1. AuNiLa2Mg4 (010) surface [Amm2, orthorhombic], thickness t = 11.0 Å: PBEsol N(E) within ~0.2 eV of EF 0.726 states/eV per atom
2. HgP2 [P63/mmc, hexagonal], under biaxial strain of +3% in the (0001) plane, other dimensions fixed: rev-vdW-DF2 computed minimum direct band gap 0.935 eV
3. Al6Zn3Ca2 [P-62m, hexagonal]: r2SCAN with the coupling to phonons linear specific heat coefficient γel (r2SCAN, incl. any SOC correction) 10.69 mJ/(mol K²)
4. Al11Cr4 [P-1, triclinic]: r2SCAN (remark: has imaginary modes; without LO-TO splitting) highest optical phonon frequency at Γ 417 cm⁻¹
5. Sc3BiS6 [Pnma, orthorhombic]: r2SCAN+rVV10 maximum eigenvalue of the hole effective-mass tensor 1.88 m₀, separation ΔE between the top valence band and the next lower band at the hole band edge 0.14 eV, smallest separation ΔE_min to the next band for near-edge hole states 0.04 eV, energy separation between the VBM and the opposite-spin valence band edge 0.00 eV
6. orthorhombic CrB, double counting: fixed, bands: r2scan, kelvin: 600: r2SCAN+DMFT at 600 K with a fixed double counting, paramagnetic DMFT-calculated electronic gap of the paramagnet 0.0 eV, correlation-induced mass enhancement calculated with DMFT 1.28, Sommerfeld coefficient γ per formula unit from DMFT 3.7 mJ/(mol K²), largest screened local moment along one axis from paramagnetic DMFT 0.19 Bohr magnetons, maximum DMFT instantaneous local moment √⟨m_z²⟩ 1.85 Bohr magnetons; vs experiment: CrB (orthorhombic, Bf type, Cmcm): band gap = 0 eV (metallic, no gap)
7. HfO2 [Pbcn, orthorhombic]: HSE06 computed smallest valence-to-conduction band separation at the same k-point 6.47 eV, computed band gap with SOC 6.41 eV, computed direct gap Eg,dir with spin-orbit coupling included 6.45 eV; vs experiment: HfO2 (monoclinic, P21/c): smallest direct gap = 5.61 eV (powder, 300 K, diffuse reflectance); HfO2 (phase not stated): band gap = 5.6 eV (approximate, gate dielectric)
8. K3NS2O6·H2O [P-1, triclinic]: r2SCAN shifted to the HSE06 gap direct-transition absorption onset at α = 1 × 10⁴ cm⁻¹ 8.19 eV, computed energy difference ΔE (absorption onset minus band gap) 1.64 eV, direct-transition absorption onset at α = 10 × 10⁴ cm⁻¹ 8.78 eV, α_dir(589 nm) 0.00 per μm, η_max of an ideal 0.5 μm thick solar cell (direct transitions only) 0.0 %